Calculated properties

With r²SCAN+U, we obtain for triclinic V2MoSiO6 (P1, No. 1) a vibrational entropy S_vib at T = 100 K of 22 J/(mol K), a vibrational entropy S_vib at T = 200 K of 81 J/(mol K), a vibrational entropy S_vib at T = 298 K of 142 J/(mol K), a vibrational entropy S_vib at T = 600 K of 285 J/(mol K) and a vibrational entropy S_vib at T = 1000 K of 405 J/(mol K).
Calculations on tetragonal Ti2PtSi2 (P4/mbm, No. 127) with PBEsol+DMFT yield a Sommerfeld coefficient of 10.200 mJ/(mol K²).
Calculations on tetragonal NbAg2Au (I4/mmm, No. 139) with PBEsol+DMFT yield a Sommerfeld coefficient of 6.064 mJ/(mol K²).
Calculations on tetragonal Sc5Mg4Pt4 (I4/m, No. 87) with DFT (r2SCAN) yield a convex hull distance ΔE_hull of 20 meV atom⁻¹, an E_coh of 4.70 eV/atom, a DOS at EF of 0.74 per eV per atom, a γ_band of 22.6 mJ/(mol K²), a ρ_calc of 7.26 g/cc and an E_form (SOC) of -0.873 eV/atom.
With PBEsol+DMFT, we obtain for the orthorhombic La5NiTe2 (010) surface (Pbam, No. 55) (film thickness 6.3 Å) a Sommerfeld coefficient of 30.480 mJ/(mol K²).
Calculations on rhombohedral La6RhIrIn2 (R-3, No. 148) with DFT (r2SCAN) yield a convex hull distance ΔE_hull of 65 meV atom⁻¹, an E_coh of 4.70 eV/atom, a DOS at EF of 0.83 per eV per atom, a γ_band of 19.7 mJ/(mol K²), a ρ_calc of 6.77 g/cc and an E_form (SOC) of -0.596 eV/atom.
Calculations on trigonal NiPd2In3 (P3m1, No. 156) with PBEsol+DMFT yield a Sommerfeld coefficient of 7.860 mJ/(mol K²).
With DFT (r2SCAN), we obtain for tetragonal SrAg2As2 (I4/mmm, No. 139) a convex hull distance ΔE_hull of 41 meV atom⁻¹, an E_coh of 3.18 eV/atom, a DOS at EF of 0.36 per eV per atom, a γ_band of 4.25 mJ/(mol K²) and a ρ_calc of 6.77 g/cc.
With DFT (r2SCAN), we obtain for tetragonal La2TiIr3Si4 (P-4m2, No. 115) a convex hull distance ΔE_hull of 76 meV atom⁻¹, an E_coh of 6.25 eV/atom, a DOS at EF of 0.68 per eV per atom, a γ_band of 16.1 mJ/(mol K²), a ρ_calc of 9.26 g/cc and an E_form (SOC) of -0.987 eV/atom.
Calculations on hexagonal PuGa2 (P6/mmm, No. 191) with DFT (r2SCAN) yield a convex hull distance ΔE_hull of 6 meV atom⁻¹, an E_coh of 3.51 eV/atom, a DOS at EF of 0.74 per eV per atom, a γ_band of 5.25 mJ/(mol K²), a ρ_calc of 9.67 g/cc and an E_form (SOC) of -0.518 eV/atom. Experimentally, PuGa2 (P6/mmm) has a density of 9.77 g/cm³ (AlB2 type, X-ray) and a formation enthalpy of -189.9 kJ/mol (solution calorimetry).
With DFT (r2SCAN), we obtain for tetragonal Ti2MoRh9 (P4/mmm, No. 123) a convex hull distance ΔE_hull of 0.0 meV atom⁻¹, an E_coh of 5.87 eV/atom, a DOS at EF of 0.55 per eV per atom, a γ_band of 15.5 mJ/(mol K²) and a ρ_calc of 11.07 g/cc.
With PET-OMAD-S (machine-learned potential), we obtain for tetragonal ordered In0.2Al0.8N (I-4, No. 82) a lowest zone-center optical phonon frequency (negative if imaginary) of 190.2 1/cm, an orientation-averaged linear thermal expansion coefficient αL(300 K) of 3.333 ppm/K, a macroscopic Grüneisen parameter at 300 K of 0.760, a Cp (300 K) of 32.74 J/(mol K) and an absolute entropy at 298.15 K of 25.86 J/(mol K).
With r²SCAN, harmonic, at constant volume, we obtain for HfZr7O12S4 (P2221) a harmonic phonon specific heat Cph at 298 K using the r2SCAN functional of 470 J/(mol K).
Calculations on B1 TaC with DFT (r2SCAN) yield a specific heat (300 K) of 0.197 J/(g K) and an electronic contribution to the heat capacity of 0.4 J/(mol K).
With PBEsol, harmonic, we obtain for rhombohedral LuNbC2 (R-3m, No. 166) a PBEsol first phonon gap edge ratio (upper/lower, 1 if gapless) of 1.48, a zero-point vibrational energy calculated with PBEsol of 67.2 meV atom⁻¹ and a vibrational contribution to the entropy at T = 298 K from DFT-PBEsol of 75.6 J/(mol K).
Calculations on pyrite IrO2 with DFT (r2SCAN) yield a vibrational entropy S_vib at T = 50 K of 1.5 J/(mol K), a vibrational entropy S_vib at T = 100 K of 8.4 J/(mol K), a vibrational entropy S_vib at T = 200 K of 26.7 J/(mol K), a vibrational entropy S_vib at T = 298 K of 44.7 J/(mol K), a vibrational entropy S_vib at T = 600 K of 87.0 J/(mol K) and a vibrational entropy S_vib at T = 1000 K of 122.7 J/(mol K). Experiment gives IrO2 (tetragonal, P42/mnm) a standard entropy of 51 J/(mol K) (298 K).
With r²SCAN+rVV10, we obtain for a-LaHfAlZrON (10.8 at.% La, 9.7 at.% Hf, 8.9 at.% Al, 7.8 at.% Zr, 59 at.% O and 3.8 at.% N) (remark: a learned potential made the glass) a lattice vibrational entropy at 300 K of 2.43 k_B per atom and a zero-point vibrational energy of 67.7 meV atom⁻¹.
With PBEsol+DMFT, we obtain for Co2AlSi2 (P-3m1) (+3.38% shear strain between [1-100] and [11-20]) a Sommerfeld coefficient of 3.860 mJ/(mol K²).
Calculations on trigonal FeTaCSe2 (P3m1, No. 156) with PBEsol+DMFT yield a Sommerfeld coefficient of 5.470 mJ/(mol K²).
With r²SCAN+U, we obtain for rhombohedral Ni2FeAsO6 (R3, No. 146) a heat capacity at 50 K and constant volume of 14 J/(mol K), a heat capacity at 100 K and constant volume of 58 J/(mol K), a heat capacity at 200 K and constant volume of 139 J/(mol K), a heat capacity at 298 K and constant volume of 184 J/(mol K), a heat capacity at 600 K and constant volume of 229 J/(mol K) and a heat capacity at 1000 K and constant volume of 242 J/(mol K).
With PBEsol+DMFT, we obtain for tetragonal CuAsSe4 (I-4, No. 82) a Sommerfeld coefficient of 11.406 mJ/(mol K²).
With DFT (r2SCAN), we obtain for tetragonal CaNiPdSi2 (I-4m2, No. 119) a convex hull distance ΔE_hull of 30 meV atom⁻¹, an E_coh of 4.74 eV/atom, a DOS at EF of 0.53 per eV per atom, a γ_band of 6.30 mJ/(mol K²) and a ρ_calc of 5.33 g/cc.
Calculations on B2 YAu (Pm-3m) with DFT (r2SCAN) yield a convex hull distance ΔE_hull of 41 meV atom⁻¹, an E_coh of 4.69 eV/atom, a DOS at EF of 0.51 per eV per atom, a γ_band of 2.40 mJ/(mol K²), a ρ_calc of 10.3 g/cc and an E_form (SOC) of -0.945 eV/atom.
Calculations on orthorhombic Mg5Ag2In2 (Cmce, No. 64) with DFT (r2SCAN) yield a convex hull distance ΔE_hull of 99 meV atom⁻¹, an E_coh of 2.19 eV/atom, a DOS at EF of 0.37 per eV per atom, a γ_band of 7.74 mJ/(mol K²) and a ρ_calc of 4.71 g/cc.
With PBEsol+DMFT, we obtain for AgFeS2 (P63/mmc) a Sommerfeld coefficient of 43.28 mJ/(mol K²).
Calculations on tetragonal Ca2Pt3ZnGa4 (P-4m2, No. 115) with DFT (r2SCAN) yield a convex hull distance ΔE_hull of 25 meV atom⁻¹, an E_coh of 4.22 eV/atom, a DOS at EF of 0.45 per eV per atom, a γ_band of 10.6 mJ/(mol K²), a ρ_calc of 8.95 g/cc and an E_form (SOC) of -0.802 eV/atom.
Calculations on Y2Fe4Si3Ge (Amm2) (-2.4% biaxial strain in the (001) plane) with PBEsol+DMFT yield a Sommerfeld coefficient of 32.55 mJ/(mol K²).
With r²SCAN+U, we obtain for monoclinic SrNiSi2O6 (C2/c, No. 15) a heat capacity at 50 K and constant volume of 20 J/(mol K), a heat capacity at 100 K and constant volume of 64 J/(mol K), a heat capacity at 200 K and constant volume of 130 J/(mol K), a heat capacity at 298 K and constant volume of 169 J/(mol K), a heat capacity at 600 K and constant volume of 220 J/(mol K) and a heat capacity at 1000 K and constant volume of 238 J/(mol K).
With PET-OMAD-S (machine-learned potential), we obtain for tetragonal TaSiAs (P4/nmm, No. 129) an absolute entropy at 298.15 K of 81.69 J/(mol K).
With PBEsol+DMFT, we obtain for tetragonal FeCoPd2P2 (P-4m2, No. 115) a Sommerfeld coefficient of 10.338 mJ/(mol K²).
Calculations on rhombohedral Ca4Zn2In (R-3m, No. 166) with DFT (r2SCAN) yield a convex hull distance ΔE_hull of 94 meV atom⁻¹, an E_coh of 2.22 eV/atom, a DOS at EF of 0.70 per eV per atom, a γ_band of 11.55 mJ/(mol K²) and a ρ_calc of 3.34 g/cc.
Calculations on monoclinic Sc6RhIn3 (P21/m, No. 11) with DFT (r2SCAN) yield a convex hull distance ΔE_hull of 72 meV atom⁻¹, an E_coh of 4.22 eV/atom, a DOS at EF of 0.60 per eV per atom, a γ_band of 14.1 mJ/(mol K²) and a ρ_calc of 5.51 g/cc.